{"compound": "alpha-Mg3Sb2", "method": "SevenNet-l3i5+D3(BJ) (machine-learned potential)", "cell volume per atom [Å3/atom]": 25, "measured": "volume 26.18 Å³/atom (diffraction)"}
{"compound": "AlB2-type TiB2", "space_group": "P6/mmm", "method": "PET-MAD-S 1.6 (machine-learned potential)", "cell volume per atom [Å3/atom]": 9, "measured": "volume 8.59 Å³/atom (diffraction)"}